Sc₄NiPd₂ (space group #166) / DFT-r2SCAN / bare plasma frequency ωpl: 3.66 eV / square root of the mean-square Fermi velocity: 3.68 ×10⁵ m/s / ρ0 × λ: 14.4 ×10⁻¹⁶ Ω m² / lowest plasma frequency ωp: 3.42 eV / maximum Drude plasma frequency: 3.77 eV / product of resistivity and electron mean free path along the most favourable axis: 13.6 ×10⁻¹⁶ Ω m²
Li2NiO3 (space group C2/m) / r²SCAN+U / phonon cutoff frequency: 697 cm⁻¹ / highest LO phonon frequency at Γ: 697 cm⁻¹ / average phonon frequency ⟨ω⟩: 430 cm⁻¹ / Debye temp. (from avg. phonon frequency): 825 K / widest gap in the phonon density of states: 0 cm⁻¹ / ZPVE: 79.9 meV per atom
body-centered tetragonal In(101)/cubic PbSe(111) / r²SCAN+rVV10 / smallest cross-interface atomic separation: 2.74 Å
SrY₃Ir₈ (space group #160) / DFT-r2SCAN / maximum ρλ over the transport axes: 20.2 ×10⁻¹⁶ Ω m²
Sr2SnGeTe4 (space group P2/m) / r²SCAN+rVV10 / rate of change of the band gap with pressure: -10.5 meV/GPa / calculated dE_g/d ln V: 0.44 eV / calculated dE_g^dir/d ln V: 0.44 eV / inverse volume compressibility: 41.9 GPa
Rh₄Sn₃P (space group #6) / DFT-r2SCAN / elastic modulus c46: -6.6 GPa
Be₃N₂ (space group #160) / r²SCAN+rVV10 / cell volume per atom: 6.8 Å³ per atom [observed: Be3N2 (Ia-3): volume 6.75 Å³/atom (diffraction)]
melt-quenched amorphous Si₀.₈₇Mg₀.₁₃O₀.₂₆₇N₁.₀₆₉ / r²SCAN+rVV10 (remark: a learned potential made the glass) / clamped-ion relative permittivity: 3.68 / zero-frequency dielectric constant: 8.22
K₂TcI₄Cl₂ (space group #12) / r²SCAN+rVV10 shifted to the HSE06 gap / n(0): 2.22 / optical dielectric constant: 4.94 / refractive index at 589 nm: 2.66 / double refraction at long wavelengths: 0.268 / refractive-index anisotropy at 589 nm: 0.707 / photon energy at which the direct absorption coefficient reaches 1 μm⁻¹: 2.18 eV
Nb₂Al₃ (space group #43) / DFT-r2SCAN / magnetic moment: 0.00 μB/atom
PbMn₅Br₁₂ (space group #12) / r²SCAN+U+rVV10 / saturation magnetisation μ_0M_s: 0.11 T
InGa₃Al₂N₆ (space group #25) / DFT-r2SCAN (remark: without LO-TO splitting) / highest Γ-point phonon frequency: 776 cm⁻¹
AgSnBi (space group R-3m) / r²SCAN+rVV10 / total DOS at the Fermi energy calculated with SOC: 0.27 per eV per atom
Ti₄SbN₂S (112̄0) (space group #187), 4.8 Å thick layer / BLYP / calculated energy gap: 0.00 eV
orthorhombic Y2TiO5 (space group Pnma), Zr on Y's site, site 4c at 0.14 0.25 0.56 / r²SCAN with HSE06 band edges (remark: further charges may be stable) / emission bandwidth at 300 K for hole capture by a center of charge 0: 0.67 eV
Zr₂Pd₃Pt₄ (space group #12) / DFT-r2SCAN / bare plasma frequency ωpl: 3.23 eV / square root of the mean-square Fermi velocity: 3.51 ×10⁵ m/s / ρ0 × λ: 18.8 ×10⁻¹⁶ Ω m² / lowest plasma frequency ωp: 2.91 eV / maximum Drude plasma frequency: 3.51 eV / product of resistivity and electron mean free path along the most favourable axis: 16.4 ×10⁻¹⁶ Ω m²
Nb₂Ir₂InSb (space group #122) / DFT-r2SCAN / static relative permittivity: 30.7
amorphous Al2O3, interstitial Ag / DFT-HSE06 (remark: this method missed its lab check; a learned potential made the glass) / standard deviation over sites of the vertical charge transition level above the VBM, charge +2 to +1: 0.23 eV / standard deviation over sites of the vertical charge transition level above the VBM, charge 0 to +1: 0.28 eV / standard deviation over sites of the vertical charge transition level above the VBM, charge -1 to 0: 0.23 eV
HfTi₃S₃Se₅ (space group #156) / rVV10 / density of states within about 0.4 eV of the Fermi energy: 0.335 states/eV per atom / GH: 23.11 GPa / isotropic Young's modulus in the Voigt–Reuss–Hill (VRH) scheme: 57.55 GPa / single-crystal elastic constant C11: 114.1 GPa / single-crystal elastic constant C12: 26.91 GPa / single-crystal elastic constant C13: 14.06 GPa
BaIn2O4 (space group Pnma), at 300 K / DFT-r2SCAN / median mean free path of heat carriers: 35 nm / κ-weighted median phonon speed: 2.7 km s⁻¹ / τ_median of heat-conducting phonons: 12 ps
TlNpS₂Cl (space group #11) / r²SCAN+rVV10 / electron density-of-states effective mass: 12 m0 / effective density of states for electrons at T = 300 K: 1.1e+21 cm⁻³ / gap to the next-higher conduction band in the same spin channel: 0.00 eV / effective hole mass: 3.2 m0 / effective hole mass for density of states calculations: 4.7 m0 / Nv at 300 K: 2.5e+20 cm⁻³
Cd₅Mg₂Te₇ (space group #160), uniaxial strain ∥ [0001]: -2.4%, transverse dimensions constant / DFT-HSE06 / calculated minimum vertical band gap: 1.892 eV
rhombohedral KNbO₃ (space group #160) / DFT-r2SCAN / lowest eigenvalue of the piezoelectric strain tensor d_3jk (field along polar axis 3): 5.3 pC/N / maximum thickness-shear electromechanical coupling coefficient k²: 89.7 % / clamped-film sensing figure of merit: 9.2 GV/m
ScGeSbTe₄ (space group #62) / strained cells' stresses (r²SCAN) / longitudinal elastic stiffness given to AMSET: 37 GPa
AgScS₂ (space group #160) / DFT-r2SCAN / elastic modulus c11: 112 GPa / elastic modulus c12: 42.7 GPa / elastic modulus c13: 51.1 GPa / elastic modulus c33: 156 GPa / elastic modulus c44: 10.6 GPa / elastic modulus c14: -4.9 GPa
NiIn₂ (space group #225) / DFT-r2SCAN / interband part of Im ε(ω) at a photon energy of 0.5 eV: 21 / interband part of Im ε(ω) at a photon energy of 0.75 eV: 28 / interband part of Im ε(ω) at a photon energy of 1 eV: 9.6 / interband part of Im ε(ω) at a photon energy of 1.25 eV: 5.8 / interband part of Im ε(ω) at a photon energy of 1.5 eV: 7.8 / interband part of Im ε(ω) at a photon energy of 2 eV: 12
m-GaTe, electron transport / r²SCAN + SOC / absolute Seebeck coefficient S(T = 600 K) at doping level N = 1e+18 cm⁻³: -583 μV K⁻¹ / absolute Seebeck coefficient S(T = 600 K) at doping level N = 1e+19 cm⁻³: -387 μV K⁻¹ / absolute Seebeck coefficient S(T = 600 K) at doping level N = 1e+20 cm⁻³: -206 μV K⁻¹ / absolute Seebeck coefficient S(T = 600 K) at doping level N = 1e+21 cm⁻³: -88 μV K⁻¹
TiVO₄ (010) (space group #26), 8.7 Å thick layer / DFT-PBEsol / work function: 4.86 eV
CuPS (space group #62) / r²SCAN+rVV10 / shear modulus G: 44 GPa / Young's modulus of elasticity: 115 GPa
ZnAl₄Sb₄S (space group #160), [0001], [11̄00] shear strain component = +2.25% / DFT-r2SCAN / wavenumber of the lowest-lying optical phonon at the Brillouin zone centre (negative if imaginary): 38.23 cm⁻¹
cubic In₂O₃, Sn–W defect pair (SnIn–WIn) / DFT-r2SCAN / trap level Et − Ev (4+/3+): 1.50 eV
antipovite (Cu₅O₂(PO₄)₂) / r²SCAN+U+rVV10 / bipolar energy splitting: 0.00 eV